{"compound": "bcc Na", "method": "LAK", "density of states within about 0.4 eV of the Fermi energy [states/eV per atom]": 0.436}
{"compound": "Be3Cu", "space_group": "C2/m", "system": "neutral Be vacancy (site 1 of 3), 24-atom cell", "method": "GGA-PBE", "density of states within about 0.4 eV of the Fermi energy [states/eV per atom]": 0.179}
{"compound": "MgAgSb", "space_group": "F-43m", "measured": "MgAgSb (I-4c2): Young's modulus 55 GPa (polycrystal, nanostructure, indentation)", "method": "GGA-PBEsol", "density of states within about 0.4 eV of the Fermi energy [states/eV per atom]": 0.161, "shear modulus (VRH average) [GPa]": 19.59, "aggregate Young's modulus Y (VRH) [GPa]": 53.59, "c11 [GPa]": 79.41, "c12 [GPa]": 61.49, "c44 [GPa]": 32.83}
{"compound": "L12 AgPt3", "space_group": "Pm-3m", "method": "WC+SOC", "density of states within about 0.4 eV of the Fermi energy [states/eV per atom]": 0.912}
{"compound": "Ta2HfC3", "space_group": "P-3m1, no. 164", "method": "AM05", "density of states within about 0.4 eV of the Fermi energy [states/eV per atom]": 0.273}
{"compound": "TiTaZr2Si4", "space_group": "Pm, no. 6", "system": "2 + 2 superlattice", "method": "GGA-PBEsol", "density of states within about 0.4 eV of the Fermi energy [states/eV per atom]": 0.399}
{"compound": "Mg3PbSe4", "space_group": "Pm-3m", "method": "WC", "density of states within about 0.4 eV of the Fermi energy [states/eV per atom]": 0.048}
{"compound": "bcc In", "method": "GGA-PBEsol", "density of states within about 0.4 eV of the Fermi energy [states/eV per atom]": 0.470, "c11 [GPa]": 41.68, "c12 [GPa]": 45.48, "c44 [GPa]": 10.39, "frequency of the highest optical mode at Γ in the computed cell [cm⁻¹]": 90.81}